Simulation summary

Calculations on the neutral tin vacancy in tetragonal tin monophosphide (Sn-rich) with r2SCAN yield a unrelaxed formation energy of 1.59 eV.
Calculations on amorphous Al70Si30 oxynitride with 39% N with r2SCAN with HSE06's shift (remark: a learned potential made the glass) yield a calculated Tauc gap of 4.771 eV and a refractive index at 633 nm of 1.810.
Calculations on Ba<sub>3</sub>GaSn<sub>3</sub> intermetallic (C2/m) with r2SCAN yield an electrons per atom (filled shells, Sn 5s) of 1.6, a band centre from the Fermi level (filled shells, Sn 5s) of -7.09 eV, an electrons per atom (filled shells, Sn 5p) of 3.4 and a band centre from the Fermi level (filled shells, Sn 5p) of -1.90 eV.
Calculations on La<sub>2</sub>Pt<sub>12</sub>Ga<sub>7</sub> intermetallic (P-6) with r2SCAN yield a plasma frequency of 2.54 eV, a rms Fermi velocity of 3.53 ×10⁵ m/s, a resistivity times mean free path of 29.7 ×10⁻¹⁶ Ω m², a lowest plasma frequency of 2.07 eV, a highest plasma frequency of 3.29 eV and a resistivity times mean free path along best axis of 19.3 ×10⁻¹⁶ Ω m².
Calculations on LaYS2F2 (P4mm) with r2SCAN yield a static dielectric constant of 18.0.
With r2SCAN+rVV10, we obtain for Sr<sub>3</sub>NiO<sub>4</sub> (strontium nickel oxide) (Pnma) a volume of 14.8 Å³ per atom.
Calculations on C<sub>15</sub>H<sub>16</sub>N<sub>2</sub> (P-1) with r2SCAN+rVV10 shifted to the HSE06 gap yield a refractive index at long wavelengths of 1.83, an electronic permittivity of 3.34, a refractive index at 589 nm of 1.90, a birefringence at long wavelengths of 0.444, a birefringence at 589 nm of 0.538 and a Abbe number of 15.
Calculations on B on Hf's site in amorphous HfO2 (mean over sites) with HSE06 (remark: this method failed its lab check; a learned potential made the glass; the carrier often lies away from the defect) yield a transition level above valence band (0/-1) of 1.12 eV and a transition level below conduction band (0/-1) of 4.50 eV.
With r2SCAN, we obtain for HfIrZn2 (Pmmn) a shear modulus of 58.5 GPa, a Young's modulus of 156 GPa, a Poisson ratio of 0.33, a density of 13.4 g/cm³, a hydrostatic bulk modulus of 152 GPa and a universal anisotropy index of 0.35.
With r2SCAN, we obtain for TaRuAs (P-6m2) a colour CIELAB (L*) of 79, a colour CIELAB (a*) of -2, a colour CIELAB (b*) of -4 and a colour CIELAB (C*) of 4.
Calculations on the Pd<sub>2</sub>B/InAlAs<sub>2</sub>(001) contact with r2SCAN with HSE06 band edges (remark: this method failed its lab check) yield an electron barrier of 0.65 eV and a hole barrier of 0.71 eV.
With r2SCAN, we obtain for orthorhombic Zr4AuN2 (Cmcm, no. 63) an elastic constant (C11) of 314 GPa, an elastic constant (C12) of 138 GPa, an elastic constant (C13) of 116 GPa, an elastic constant (C22) of 290 GPa, an elastic constant (C23) of 132 GPa and an elastic constant (C33) of 302 GPa.
With r2SCAN, we obtain for KIn<sub>4</sub> intermetallic (I4/mmm) a formation energy of -0.25 eV per atom.
Calculations on F<sub>3</sub>Na<sub>3</sub>O<sub>3</sub>W (R3) with r2SCAN yield a volume of 13.2 Å³ per atom.
With r2SCAN+rVV10, we obtain for silicon sodium lithium oxide glass (Si<sub>0.62</sub>Na<sub>0.2</sub>Li<sub>0.18</sub>O<sub>1.43</sub>) (remark: a learned potential made the glass) a harmonic heat capacity (500 K) of 1.07 J/(g K) and a harmonic heat capacity (600 K) of 1.13 J/(g K).
Calculations on boron at the carbon position in magnesite (magnesium carbonate) (R-3c) with r2SCAN+rVV10, against HSE06's band edges yield a defect's deepest level, from the nearer band edge of 2.60 eV and a dopant acceptor level above the valence-band top of 2.60 eV.
With AMSET (on r2SCAN's bands), we obtain for LaGaSe<sub>2</sub> (lanthanum gallium selenide) (Pm) a mobility of electrons in the cell of 51.0 cm²/(V s) and a mobility of holes in the cell of 81.7 cm²/(V s).
Calculations on Ca2CuAu3Sn4 (P-4m2) with r2SCAN yield a nearest neighbours (Au–Sn) of 2.64 Å, a nearest neighbours (Cu–Sn) of 2.68 Å and a nearest neighbours (Ca–Sn) of 3.41 Å.
Calculations on Bi<sub>5</sub>Hf<sub>2</sub>Nb<sub>2</sub>O<sub>54</sub>Ta<sub>15</sub> (P1) with r2SCANh yield a volume of 12.9 Å³ per atom.
With r2SCAN+rVV10, we obtain for Pnnm RuAs2(010) on Pnma MgB4(001) a work of separation of 2.16 J/m², a shortest distance across of 2.08 Å and an interface dipole of 0.74 eV.
With an optimally tuned hybrid with spin-orbit coupling, we obtain for hexagonal zinc telluride (P6<sub>3</sub>mc) a calculated band gap of 2.52 eV. When ZnTe (P63mc) is measured, the band gap is 2.3 eV (nanostructure, micro-photoluminescence of single nanowires at room temperature).
Calculations on V4W (R-3m) with r2SCAN yield a mean Bader basin volume (V) of 11.9 Å³ and a mean Bader basin volume (W) of 21.3 Å³.
With r2SCAN, we obtain for the (210) surface of LiYbSb (Pnma) an adsorption energy of whole CH4 in r2SCAN of -0.22 eV.
Calculations on IN<sub>4</sub> (Pna2<sub>1</sub>) with r2SCAN+rVV10 yield a nearest neighbours (N–N) of 1.09 Å and a nearest neighbours (I–I) of 2.92 Å.
Calculations on VMnFe<sub>2</sub> intermetallic (P4/mmm) with r2SCAN yield a site moments (V) of -1.72 μB, a site moments (Mn) of 2.84 μB and a site moments (Fe) of 2.33 μB.
Calculations on LiMn<sub>5</sub>Cl<sub>12</sub> (lithium manganese chloride) (C2/m) with r2SCAN+U+rVV10 yield a formation energy of -1.59 eV per atom.
With r2SCAN+rVV10, we obtain for NdBO<sub>3</sub>(100) on top of LiB<sub>3</sub>O<sub>5</sub>(210) a work of separation of 1.38 J/m², a shortest distance across of 1.46 Å and an interface dipole of -1.15 eV.
Calculations on Bi<sub>2</sub>GeTi<sub>8</sub> (C2/m) with r2SCAN yield an electrons per atom (filled shells, Bi 6s) of 1.6, a band centre from the Fermi level (filled shells, Bi 6s) of -12.22 eV, an electrons per atom (filled shells, Bi 6p) of 3.7 and a band centre from the Fermi level (filled shells, Bi 6p) of -4.07 eV.
With r2SCAN with HSE06 band edges, we obtain for silicon at the gallium position in IGZO (Cmcm) (in the growth that favours it most) a formation energy with Fermi level in mid gap of -1.36 eV.
Calculations on strontium boride (Pm-3m) with revPBE0 yield a calculated band gap of 1.21 eV. Measurements on it find a band gap of 1.0 eV (cubic hexaboride (CaB6 type), 20 K, ARPES).
With r2SCAN with spin–orbit coupling, we obtain for holes in Bi<sub>4</sub>MgO<sub>8</sub> (bismuth magnesium oxide) (P-1) (remark: The undoped crystal's own electrons and holes change the coefficient by 10 μV/K or more up to 10¹⁹ per cm³ at 900 K, and the second set's often at heavier doping and lower temperature too. Those values hang on the gap, and on giving electrons and holes the same relaxation time. r2SCAN usually makes a gap too narrow. HSE06 gives these bands a gap of 1.68 eV) a highest power factor over relaxation time (300 K) of 14 ×10¹⁰ W/(m K² s), a highest power factor over relaxation time (600 K) of 25 ×10¹⁰ W/(m K² s) and a highest power factor over relaxation time (900 K) of 32 ×10¹⁰ W/(m K² s).
Calculations on monoclinic Tl3Sr2UTe6 (C2/m, no. 12) with r2SCAN+rVV10 yield an energy above hull of 18 meV/atom, a cohesive energy of 3.73 eV/atom, a density of 6.79 g/cm³ and a formation energy with spin-orbit coupling of -1.037 eV/atom.